Simulation summary

r2SCAN+D3(BJ)-ATM run on tetragonal ordered Rh5Zn0.5Cd0.5 (I4/mmm, No. 139) finished: calculated bandgap = 0.00 eV
HSE06 run on orthorhombic Eu3VO6 (Cmc2_1, No. 36) finished: calculated bandgap = 0.00 eV
HSE06 run on defect stannite ZnIn2Se4 finished: calculated bandgap = 1.79 eV; vs lab value: ZnIn2Se4 (I-42m): band gap = 1.82 eV (film, 293 K, optical absorption)
HSE06 run on rhombohedral RbNa2PuI6 (R3, No. 146) finished: calculated bandgap = 2.88 eV
HSE06 run on CaNiPN, (100) film, about 7 Å thick (on the ordered crystal's own axes), with Ba for the outermost Ca finished: calculated bandgap = 0.00 eV
r2SCANh run on YCd4O(BO3)3 (Cm) finished: calculated bandgap = 3.55 eV
GAM run on cubic TiIr2In (Fm-3m, No. 225) finished: calculated bandgap = 0.00 eV
HSE06+D3(BJ) run on Al2Se5 (C2/m), -3% uniaxial strain along [010], other dimensions held (remark: doubtful: the k-points may have missed a band edge, or a crossing of bands) finished: calculated bandgap = 2.10 eV
r2SCAN+rVV10 run on cubic ordered Mg0.25Hg0.75N (P-43m, No. 215), treated as non-magnetic finished: calculated bandgap = 0.00 eV
r2SCAN+rVV10 run on tetragonal BaCdCl4 (P4/nbm, No. 125) finished: calculated bandgap = 4.60 eV
PBEsol run on Ga5SbAs4 (I-4) finished: calculated bandgap = 0.29 eV
HSE06 run on cubic Sr2RuAlO6 (Fm-3m, No. 225), (001) plane strained biaxially by +1% (remark: not the ground state) finished: calculated bandgap = 1.80 eV
HSE06 run on monoclinic ordered AgAlSe1.5S0.5 (C2, No. 5) finished: calculated bandgap = 2.58 eV
HSE06 run on tetragonal ordered Cs0.5K1.5S (P-4m2, No. 115), in the CsRb3S2 lattice finished: calculated bandgap = 2.70 eV
HSE12 run on Sr2Pd2Ag (C2/c) finished: calculated bandgap = 0.00 eV
HSE06, corrected for spin-orbit coupling run on Sr2PbO4-type Cd2SnO4 finished: calculated bandgap = 2.08 eV
r²SCAN run on hexagonal InMo3Se3 (P6_3/m, No. 176) finished: calculated bandgap = 0.00 eV; vs lab value: band gap = 0 eV (a metal, no gap)
r2SCAN+rVV10 run on monoclinic Ba2GeTe2S2 (P2_1/m, No. 11) finished: calculated bandgap = 1.15 eV
HSE06 run on monoclinic Sr3Al2P4 (C2/c, No. 15) finished: calculated bandgap = 1.97 eV
r2SCAN+rVV10 run on triclinic C24H10Cr2F4O10P2 (P-1, No. 2) finished: calculated bandgap = 3.24 eV
HISS+SOC run on hexagonal W2P3 (P-6m2, No. 187) finished: calculated bandgap = 0.00 eV
HSE06 run on Ti(AsO4)F (C2/c) finished: calculated bandgap = 4.56 eV
r²SCAN run on trigonal In5AlN3P3 (P3m1, No. 156), strained +1.8% in shear between [0001] and [1-100] finished: calculated bandgap = 0.00 eV
G0W0 with spin-orbit coupling run on tetragonal BiGa2Te4 (P4/nnc, No. 126) finished: calculated bandgap = 1.42 eV